Simulation summary

| crystal | space group | case | functional | remark | result | measured |
|---|---|---|---|---|---|---|
| ZnTe | P63mc, No. 186 | - | DSH | - | calculated band gap 2.59 eV | ZnTe (F-43m): band gap 2.26 eV (298 K) |
| HfTaCo2H6 | Amm2 | - | r2SCAN | - | states at the Fermi level per eV per atom of its element (Hf 5d) 0.38; states at the Fermi level per eV per atom of its element (Ta 5d) 0.72; states at the Fermi level per eV per atom of its element (Co 3d) 0.53; states at the Fermi level per eV per atom of its element (H 1s) 0.012 | - |
| Ba2NiZn4 | I4/mmm, No. 139 | - | r2SCAN | - | interband ε2 (3 eV) 11; interband ε2 (5 eV) 3.8 | - |
| Fr2KMoCl6 | Fm-3m, No. 225 | - | r²SCAN+U+rVV10 | - | formation energy -1.95 eV/atom | - |
| C16H6O8Zn2 | C2/c, No. 15 | (10-1)-oriented surface, O termination above CO and H | r²SCAN+rVV10 | - | surface energy 0.34 J/m2 | - |
| PrMgPt | P-62m, No. 189 | - | r2SCAN | - | states at the Fermi level 0.79 per eV per atom | - |
| YFeW2O8 | P-1, No. 2 | - | r²SCAN+U | - | mean phonon frequency (Y) 187 cm-1; mean phonon frequency (Fe) 169 cm-1; mean phonon frequency (W) 187 cm-1; mean phonon frequency (O) 456 cm-1 | - |
| Ti8CN7 | Fm-3m, No. 225 | dilute Al solute | r2SCAN | it replaces Ti; with a chemical potential of -2.24 eV for the replaced atom | heat of solution from its element -0.61 eV | - |
| Zn2MnWO6 | P21/c, No. 14 | - | r²SCAN+U | - | electrons per atom (filled shells, Zn 3d) 9.9; band centre from the valence band top (filled shells, Zn 3d) -5.76 eV; electrons per atom (filled shells, Mn 3d) 5.1; band centre from the valence band top (filled shells, Mn 3d) -2.64 eV; electrons per atom (filled shells, W 5d) 3.0; band centre from the valence band top (filled shells, W 5d) -5.65 eV | - |
| La3WO6Cl3 | P63/m, No. 176 | - | HSE06 | - | calculated band gap 4.56 eV | optical gap 3.84 eV (powder, diffuse reflectance) |
| γ-SeO2 | - | (011)-oriented surface | r²SCAN+rVV10 | may be polar | surface energy 0.57 J/m2 | - |
| FePt2Ni | Pmmm, No. 47 | - | PBEsol+DMFT | - | largest lasting moment of a d shell in the paramagnet 2.593 μB; largest instantaneous moment of a d shell 2.824 μB | - |
| PrCd(110)/SrTiO3(110) | - | - | r²SCAN+rVV10 | this method failed a lab check: work of separation | work of separation 2.19 J/m² | - |
| VWC | P3m1, No. 156 | - | r2SCAN | - | states at Fermi level with spin-orbit coupling 0.46 per eV per atom; cohesive energy with spin-orbit coupling 6.94 eV/atom | - |
| HfTi2Ge | Cmcm, No. 63 | - | r2SCAN | - | net magnetic moment 0.00 μB/atom | - |
| delta-Gd6UO12 | - | - | r2SCAN | - | distance to the next valence band of its spin 0.01 eV | - |
| Li2CaNpSe4 | P2/m, No. 10 | - | r2SCAN | - | energy above hull 14 meV/atom; cohesive energy 4.20 eV/atom; density 5.31 g/cm³; formation energy with spin-orbit coupling -1.716 eV/atom | - |
| HfGeSeTe3 | Cmc21, No. 36 | - | r²SCAN+D3(BJ) | - | formation energy -0.64 eV/atom | - |
| Y3InO | I4/mmm, No. 139 | - | r2SCAN | - | quadrupole coupling size (O) 2.07 MHz; highest NQR line (O) 0.621 MHz | - |
| Ti3Se4 | C2/m, No. 12 | - | HSE06 | - | calculated band gap 0.29 eV | band gap 0 eV (metallic, no gap) |
| NiRhP | P4/nmm, No. 129 | holes | r²SCAN + spin-orbit coupling | The undoped crystal's own electrons and holes change the coefficient by 10 μV/K or more up to 10²¹ per cm³ at 300 K, up to 10²¹ at 600 K and up to 10²¹ at 900 K, and the second set's often at heavier doping and lower temperature too. Those values, of which some even have their sign reversed, hang on the overlap, and on giving electrons and holes the same relaxation time. r2SCAN can close a real gap | Seebeck coefficient at 900 K (doping 1e+18 per cm³) -16 μV/K; Seebeck coefficient at 900 K (doping 1e+19 per cm³) -15 μV/K; Seebeck coefficient at 900 K (doping 1e+20 per cm³) -15 μV/K; Seebeck coefficient at 900 K (doping 1e+21 per cm³) -13 μV/K | - |
| rhombohedral Sb2Se3 | R-3m, No. 166 | electrons | r²SCAN + spin-orbit coupling | The undoped crystal's own electrons and holes change the coefficient by 10 μV/K or more up to 10¹⁸ per cm³ at 300 K, up to 10¹⁹ at 600 K and up to 10¹⁹ at 900 K, and the second set's often at heavier doping and lower temperature too. Those values, of which some even have their sign reversed, hang on the gap, and on giving electrons and holes the same relaxation time. r2SCAN usually makes a gap too narrow. HSE06 gives these bands a gap of 0.19 eV | Seebeck coefficient at 300 K (doping 1e+18 per cm³) -186 μV/K; Seebeck coefficient at 300 K (doping 1e+19 per cm³) -95 μV/K; Seebeck coefficient at 300 K (doping 1e+20 per cm³) -55 μV/K | - |
| Mo(110) on CeO2(110) (fluorite structure) | - | - | r²SCAN+rVV10 | - | spacing 1.35 Å | - |
| NiBiSe | Pmn21, No. 31 | - | HSE06 | - | calculated band gap 0.00 eV | - |
| AgPt2Si | C2/m | - | PBEsol | - | lowest optical phonon at the zone centre (negative if imaginary) 58.50 cm⁻¹ | - |
| YRhBi2 | P4/nmm | - | r²SCAN+rVV10 | - | log moment slope with log volume 1.68; hydrostatic bulk modulus 76.0 GPa | - |
| Ni14CuIn | Amm2, No. 38 | - | r2SCAN | - | resistivity times mean free path along worst axis 9.51 ×10⁻¹⁶ Ω m²; spin polarisation of current 61 % | - |
| perovskite BiInO3 | Pna21, No. 33 | (100)-oriented surface, O termination above O and Bi, from the bulk band edges | HSE06 | - | surface ionization energy 6.87 eV | - |
| Ge(PO4)F | Pnma | - | r2SCAN | - | hole mass (along b) 1.6 m_e; hole mass (along c) 12 m_e; hole mass (along a) 18 m_e | - |
| MgZrN2 | I41/amd | N vacancy, in the growth that favours it most | r²SCAN with HSE06 band edges | further charges may be stable | formation energy with Fermi level at valence band top (charge +3) -2.94 eV; formation energy with Fermi level at valence band top (charge +2) -2.16 eV; formation energy with Fermi level at valence band top (charge +1) -0.63 eV; formation energy with Fermi level at valence band top (charge 0) 0.96 eV | - |
| CaZrRh2 | P4/mmm, No. 123 | - | r2SCAN | - | quadrupole coupling size (Zr) 5.56 MHz; highest NQR line (Zr) 1.67 MHz; field gradient Vzz (Rh) -0.88 ×10²¹ V/m²; field gradient's asymmetry (Rh) 0.00 | - |
| non-crystalline Si85N15 (at.%, mass density 2.255 g cm⁻³) | - | - | r²SCAN+rVV10 | a learned potential made the glass; this method failed its lab check; its conductivities tend to be low | Allen-Feldman thermal conductivity (600 K) 0.803 W/(m K) | - |